Simulation summary

rhombohedral CoPtF₆ (No. 148) by r²SCAN+U => enthalpy of formation -1.9 eV/atom
monoclinic Li₂In₂GeS₆ (No. 9), conduction-band electrons by HSE06 + spin-orbit coupling => thermoelectric power at 600 K and a carrier density of 1e+18 cm⁻³ -479 uV/K, thermoelectric power at 600 K and a carrier density of 1e+19 cm⁻³ -284 uV/K, thermoelectric power at 600 K and a carrier density of 1e+20 cm⁻³ -117 uV/K
triclinic Na₄TiO₄ (No. 2) by HSE06, of the electrons alone, at long wavelengths => optical anisotropy Δn 0.022, optical refractive index 1.605
rhombohedral KTl₂AsCl₆ (No. 148) by r²SCAN+rVV10 => electron density-of-states effective mass 2.8 m₀, effective density of states in the conduction band at 300 K 1.2e+20 cm^-3, energy difference between the first and second conduction bands 0.10 eV, effective mass of holes 3.5 m₀, valence-band density-of-states effective mass 3.2 m₀, VB effective density of states at 300 K 1.5e+20 cm^-3
rhombohedral Fr₂LiMn₃F₁₂ (No. 148) by r²SCAN+U => mean Mn spin moment together with the spin it induces in its surroundings 4 Bohr magnetons
monoclinic Te₂O₅ (No. 4), O monovacancy (VO), 2a site at x = 0.17, y = 0.58, z = 0.79, in equilibrium with the competing phases the host would decompose into by r²SCAN with HSE06 band edges (remark: further charges may be stable) => formation energy E_f of the defect with charge +2 for a Fermi level at the top of the valence band -0.89 eV, formation energy E_f of the defect with charge +1 for a Fermi level at the top of the valence band 0.57 eV, formation energy E_f of the defect with charge 0 for a Fermi level at the top of the valence band 1.75 eV, formation energy E_f of the defect with charge -1 for a Fermi level at the top of the valence band 4.16 eV, formation energy E_f of the defect with charge -2 for a Fermi level at the top of the valence band 7.31 eV
NiCo(TeO3)2 (C2), at 600 K by r²SCAN+U => κL along a in a single 100 nm grain 1.6 W/m-K, b-axis lattice thermal conductivity of a single 100 nm grain 0.83 W/m-K, grain-interior phonon thermal conductivity parallel to c at 100 nm grain size 1.2 W/m-K
SrMgGe (Pnma), Al on Mg's site, in the growth that favours it most by r²SCAN with HSE06 band edges (remark: further charges may be stable) => formation energy ΔEf with the Fermi level at the center of the bandgap 0.32 eV
a-Sb₅₆Te₂₈Se₁₆ by r²SCAN with HSE06's shift (remark: a learned potential made the glass) => index of refraction at 1550 nm 5.235
hexagonal La₃(TeO₆)(BO₃) (No. 173) by r²SCAN => Fröhlich α (electrons) 3.31, polaron binding energy for electrons 207 meV, polaron-renormalized electron effective mass 2.6 m₀, effective longitudinal optical phonon frequency 60 meV
FePd6Au (Fm-3m), (100) surface by r²SCAN => surface energy γ 1.6 J/m2
zinc-blende LiI (F-43m) by r²SCAN+rVV10 => average volume per atom 32 A^3/atom; vs experiment: LiI (Fm-3m): volume 27.00 Å³/atom (diffraction)
monoclinic SnSbTe₃ (No. 11) by r²SCAN+rVV10 => ρλ product along the least favorable axis 32.2 ×10⁻¹⁶ Ω m²
(001)-oriented orthorhombic Ba₂HgTe₃ surface (No. 62) by r²SCAN => surface energy γ 0.3 J/m2
Ta2GaC MAX phase (P63/mmc), at 600 K by r²SCAN (remark: metallic, and in good metals electrons carry most of the heat; by r2SCAN, their part is 38 W/(m K) at 300 K; the lattice part leaves out scattering by electrons, so may be too high) => lattice thermal conductivity κL in the a direction 10 W/m-K, lattice contribution to the b-axis thermal conductivity 10 W/m-K, κL,c 6.9 W/m-K
(131)-oriented monoclinic Sc₆N₅ surface (No. 12), Sc₆N₅-terminated, with Sc₆N₅ beneath by r²SCAN => tensile surface stress τ averaged over in-plane directions 2.8 N/m
tetragonal Cd₃BeS₄ (No. 121), N replacing S (NS), at the defect's most favorable μ limit by r²SCAN with HSE06 band edges => formation energy E_f of the defect with charge +3 for a Fermi level at the top of the valence band 2.66 eV, formation energy E_f of the defect with charge +2 for a Fermi level at the top of the valence band 2.25 eV, formation energy E_f of the defect with charge +1 for a Fermi level at the top of the valence band 2.52 eV, formation energy E_f of the defect with charge 0 for a Fermi level at the top of the valence band 3.52 eV, formation energy E_f of the defect with charge -1 for a Fermi level at the top of the valence band 4.21 eV
delafossite AgAlO₂ (No. 166), N replacing O (NO), in equilibrium with the competing phases the host would decompose into by r²SCAN with HSE06 band edges => formation energy E_f of the defect with charge +1 for a Fermi level at the top of the valence band 6.11 eV, formation energy E_f of the defect with charge 0 for a Fermi level at the top of the valence band 5.23 eV, formation energy E_f of the defect with charge -1 for a Fermi level at the top of the valence band 6.41 eV
ZnTe (Pmmn) by r²SCAN + spin-orbit coupling => spin-orbit-induced spin splitting in the valence band 0.00 meV, valence-band spin-splitting coefficient α 0.00 eV Å, conduction-electron spin splitting 0.00 meV, spin-splitting strength α in the conduction band 0.00 eV Å
BiOCl/MoSe₂ bilayer by r²SCAN+rVV10 with HSE06 band edges => conduction band discontinuity ΔEc (positive if higher in BiOCl) -0.841 eV
hexagonal AlN(112̄0) with a cubic PrN(100) overlayer by r²SCAN+rVV10 => interface separation energy 2.81 J/m2, shortest distance across the interface 2.04 Å, interfacial dipole -2.76 eV
Zr2C (R-3m) by r²SCAN => number of 4d electrons per zirconium atom in filled states 2.9, occupied Zr 4d band center relative to the Fermi level -2.23 eV, number of 2p electrons per carbon atom in filled states 3.3, occupied C 2p band center relative to the Fermi level -3.36 eV
monoclinic Sr₃AsP (No. 14), 300 K by r²SCAN+rVV10 => κL along a in a single 100 nm grain 1.2 W/m-K, b-axis lattice thermal conductivity of a single 100 nm grain 0.97 W/m-K, grain-interior phonon thermal conductivity parallel to c at 100 nm grain size 1.2 W/m-K
hexagonal NiNb₃Se₆ (No. 182) by r²SCAN => Ni 3d partial density of states at the Fermi level per eV per Ni atom 0.27, Nb 4d partial density of states at the Fermi level per eV per Nb atom 0.76, Se 4p partial density of states at the Fermi level per eV per Se atom 0.11
hexagonal MgInGe (No. 189) by r²SCAN => bulk elastic modulus 55 GPa
O in place of As at the interface of In0.25Ga0.75As on GaAs(001), 0.78×10¹⁴ per cm² by r²SCAN => ΔE_seg (GaAs bulk → interface) -0.43 eV, ΔE_seg (In₀.₂₅Ga₀.₇₅As bulk → interface) 0.07 eV
triclinic In₁₆O₂₁(BO₃) (No. 1), spin-paired calculation by r²SCAN => enthalpy of formation -1.8 eV/atom
orthorhombic YSc₄Hf (No. 38) by r²SCAN => number of interstitial electrons per formula unit 0.37
BaCdSn2Se4 (C2/m) by r²SCAN => direction-averaged hole mass mh (harmonic mean) 0.439 m₀
amorphous Al39B22Ca20Si19 oxide by r²SCAN (remark: a learned potential made the glass) => static k value 7.327
monoclinic C₈H₁₃NO₆ (No. 4) by r²SCAN+rVV10 shifted to the HSE06 gap => direct-transition absorption onset at α = 1 × 10⁴ cm⁻¹ 4.42 eV, calculated absorption onset relative to the band gap 0.08 eV, direct-transition absorption onset at α = 10 × 10⁴ cm⁻¹ 6.23 eV, direct absorption coefficient at 589 nm 0.00 per μm, ideal solar cell efficiency for a 0.5 μm thick absorber with direct absorption only 0.0 %
trigonal Hf₆PdAs₂ (No. 157), Zr replacing Hf (ZrHf) (4-fold site), substituted fraction x = 1/18 by r²SCAN => energy of substitution 0.0 eV